First-principles data

F<sub>7</sub>FeZr (#4) was studied in r2SCAN+U+rVV10, where its maximum magnetic moment on an individual atom equals 4.08 μ_B, its spontaneous magnetization equals 0.00 T and its magnetic energy difference ΔE = E<sub>other</sub> − E<sub>FM</sub> (lowest-energy other order) equals -1 meV per magnetic atom.
Within BLYP, Ag<sub>4</sub>Te<sub>4</sub>Ti (#121) (remark: without LO-TO splitting) is found to have a top zone-centre optical mode of 224 cm⁻¹.
the HfSe<sub>2</sub>/PtS<sub>2</sub> vdW heterojunction was studied in HSE06 with r2SCAN's spin-orbit shift, where its calculated band gap of PtS<sub>2</sub> equals 2.62 eV and its calculated band gap of HfSe<sub>2</sub> equals 1.13 eV.
Within HSE06+D3, CdHgSeTe (#160) is found to have a magnetic moment of 0.00 Bohr magnetons per atom.
Ca<sub>2</sub>Ge<sub>3</sub>O<sub>8</sub> (#12) was studied in full matrix elements in PBEsol, on HSE06's bands, where its mobility of electrons from a full-matrix-element calculation equals 160 cm2/V·s.
AsFrNa<sub>2</sub>Se<sub>4</sub> (#121) was studied in DFT-PBEsol, where its lowest q = 0 optical phonon frequency ν<sub>opt</sub> (minus sign if imaginary) equals 23.98 cm⁻¹.
Within r2SCAN+rVV10, CsRbMoSe4 (P21/m) is found to have an energy above the convex hull of 3 meV per atom, a cohesive energy of the solid of 3.64 eV/atom and a crystal density of 4.35 g cm⁻³.
W2CrFe3 (R-3m) was studied in DFT-r2SCAN, where its average QTAIM charge of W equals 0.19 e, its average QTAIM charge of Cr equals 0.31 e and its average QTAIM charge of Fe equals -0.23 e.
Within DFT-r2SCAN, Al<sub>2</sub>Si<sub>3</sub>Sr<sub>3</sub> (#63) is found to have an imaginary dielectric function ε<sub>2</sub> (interband only) at 0.5 eV of 30, an imaginary dielectric function ε<sub>2</sub> (interband only) at 0.75 eV of 25, an imaginary dielectric function ε<sub>2</sub> (interband only) at 1 eV of 14, an imaginary dielectric function ε<sub>2</sub> (interband only) at 1.25 eV of 9.0, an imaginary dielectric function ε<sub>2</sub> (interband only) at 1.5 eV of 8.4 and an imaginary dielectric function ε<sub>2</sub> (interband only) at 2 eV of 13.
BiFe<sub>2</sub>O<sub>5</sub> (#55) was studied in r2SCAN+U, where its crystal density equals 6.93 g cm⁻³, its signed distance to the hull of all other phases (positive above) equals 47 meV per atom and its density of states at the Fermi level equals 0.14 per eV per atom.
Within r2SCAN+U, BiO<sub>6</sub>UV (#163) is found to have a volume per atom of 13.9 Å³ per atom.
Within r2SCAN+U, EuBr<sub>2</sub>·6H<sub>2</sub>O (#150) is found to have a mean Eu spin magnetic moment including the spin polarization it induces of 7 μ_B.
Li<sub>2</sub>O<sub>3</sub>Ru (#12) was studied in DFT-r2SCAN, where its volume per atom equals 8.7 Å³ per atom.
Within DFT-r2SCAN, B<sub>2</sub>Rh<sub>5</sub>Sc<sub>2</sub>Si (#127) is found to have a ΔE<sub>f</sub> of -0.97 eV/atom.
Ag<sub>2</sub>GeMgS<sub>2</sub>Se<sub>2</sub> (#42) was studied in DFT-PBEsol, where its Hill-averaged shear modulus G<sub>H</sub> equals 15.56 GPa, its Hill-averaged Young's modulus equals 42.93 GPa, its ν<sub>VRH</sub> equals 0.379, its polycrystalline longitudinal elastic wave velocity v<sub>l</sub> equals 4.112 km/s and its isotropic aggregate V<sub>S</sub> equals 1.814 km/s.
MgNb<sub>4</sub>O<sub>10</sub> (#1) was studied in DFT-r2SCAN, where its elastic constant C<sub>44</sub> equals 75.4 GPa, its elastic constant C<sub>55</sub> equals 78.9 GPa, its elastic constant C<sub>66</sub> equals 102 GPa, its elastic constant C<sub>14</sub> equals 17.9 GPa, its elastic constant C<sub>15</sub> equals -4.9 GPa and its elastic constant C<sub>16</sub> equals -0.9 GPa.
Within DFT-r2SCAN, O<sub>6</sub>RbRhTe (#149) is found to have an energy above the convex hull of 50 meV per atom, a cohesive energy of the solid of 3.95 eV/atom, a crystal density of 4.59 g cm⁻³ and a formation energy with SOC of -1.109 eV/atom.
Li<sub>2</sub>MnScSe<sub>4</sub> (#10) was studied in PET-OMat-S (machine-learned potential), where its ΔE<sub>f</sub> equals -1.16 eV/atom.
Al<sub>3</sub>NO<sub>3</sub> (#62) was studied in DFT-r2SCAN, where its rms displacement u<sub>rms</sub> of Al along [100] at T = 298 K equals 0.054 angstrom, its u<sub>rms</sub>(Al) along b at 298 K equals 0.055 angstrom, its root mean square atomic displacement (Al, ∥ c, 298 K) equals 0.055 angstrom, its rms displacement u<sub>rms</sub> of O along [100] at T = 298 K equals 0.059 angstrom, its u<sub>rms</sub>(O) along b at 298 K equals 0.058 angstrom and its root mean square atomic displacement (O, ∥ c, 298 K) equals 0.059 angstrom.
Within DFT (LDA), AlAs<sub>2</sub>Ga<sub>5</sub>PSb<sub>3</sub> (#8) (remark: doubtful: it includes the strain energy of another functional's geometry) is found to have an enthalpy of mixing ΔH<sub>mix</sub> from the Cm end members Ga<sub>6</sub>PAs<sub>2</sub>Sb<sub>3</sub> and Al<sub>6</sub>PAs<sub>2</sub>Sb<sub>3</sub> of 10.25 meV per atom.
Cs<sub>2</sub>O<sub>12</sub>TeW<sub>3</sub> (#173) was studied in optB88-vdW, where its C33 equals 54.7 GPa, its C44 equals 22.5 GPa and its C66 equals 48.9 GPa.
O<sub>6</sub>Ra<sub>2</sub>TiZr (#225) was studied in DFT-HSE06, where its volume per atom equals 14.0 Å³ per atom.
Measurements on MgS (Fm-3m) find a bulk modulus of 78.9 GPa (powder, high-pressure equation of state). wurtzite MgS (#186) was studied in DFT-r2SCAN, where its band gap pressure coefficient equals 84.2 meV/GPa, its calculated dE_g/d ln V equals -5.03 eV, its calculated logarithmic volume derivative of the minimum direct bandgap equals -5.03 eV and its bulk modulus equals 59.7 GPa.
P6<sub>3</sub>/mmc Lu(10-10) grown on C2/c SrGa<sub>4</sub>O<sub>7</sub>(110) was studied in r2SCAN+rVV10, where its closest atomic contact across the interface equals 2.13 angstrom and its potential step due to the interface dipole equals 0.63 eV.